First-principles data

## stolzite (lead tungsten oxide)
DFT (r2SCAN) results
electronic part of the relative permittivity (εel): 4.57
lowest optical phonon frequency at Γ: 59 cm⁻¹
top of the phonon spectrum at Γ with the LO–TO correction applied: 918 cm⁻¹
observed: electronic permittivity = 4.3 (single crystal, in the basal plane, 293 K, infrared reflectivity oscillator fit)

## ThPb in Fm-3m
DFT (r2SCAN) results
net magnetization: 0.0 μB per atom

## Rb2LiFeF6 in Fm-3m
r²SCAN+U results
maximum local magnetic moment: 4.10 Bohr magnetons
spontaneous magnetization: 0.00 T
FM stabilisation energy against the most favourable competing order: -1 meV per magnetic atom

## lithium metavanadate in R-3
the learned potential PET-OMATPES, at its own relaxed structure and not DFT's results
MLIP-relaxed volume: 14.38 Å3/atom
MLFF-predicted E_form after MLFF relaxation: -2.445 eV per atom
machine-learned force field energy above the hull of competing phases at MLFF-optimised geometries: 38 meV atom⁻¹

## Fe3BN3 in P4mm
DFT (r2SCAN) results
enthalpy of formation: -0.1 eV per atom

## AgCuI2 in I-42d
hybrid DFT (HSE06) results
calculated direct band gap: 2.43 eV

## Heusler Cu2TiIn
r²SCAN, from the Fermi surface results
⟨ħω_p⟩: 4.53 eV

## K2V3O8 in P1
DFT (r2SCAN) results
calculated direct band gap: 1.30 eV
observed: K2V3O8 (P4bm): optical gap = 0.5 eV (in the basal plane, ab-plane reflectance with Kramers-Kronig analysis)

## Ga5AlPAs5 in Pm, Fe_{Ga} (site 1 of 5), 1 in 10
PBE0 results
remark: doubtful: the moment doesn't fit the electron count, so bands are partly filled on this k-mesh
calculated widest gap in the density of states around EF: 0.943 eV
calculated ε(lowest unoccupied) − ε(highest occupied): 0.000 eV
cell spin magnetic moment: 3.5 Bohr magnetons
maximum local spin moment: 3.363 Bohr magnetons

## aluminium arsenide, +1.5% uniaxial strain along [111]
DFT (PBEsol) results
cell length a: 5.696 Å
theoretical density: 3.663 g/cm3
mean nearest-neighbor separation: 2.463 Å
minimum distance from Al to its nearest neighbors: 2.463 Å
maximum first-shell bond length around aluminum: 2.479 Å
mean transverse strain ε_trans: -0.308 %
observed: unstrained AlAs (cubic, F-43m): density = 3.731 g/cm³ (single crystal); unstrained AlAs (zincblende, F-43m): a = 5.66 Å (291 K)

## Li11Ta3O12F2 in C2/m
hybrid DFT (HSE06) results
calculated direct band gap: 5.25 eV

## LuTaO4 in P21
DFT (r2SCAN) results
enthalpy of formation: -3.5 eV per atom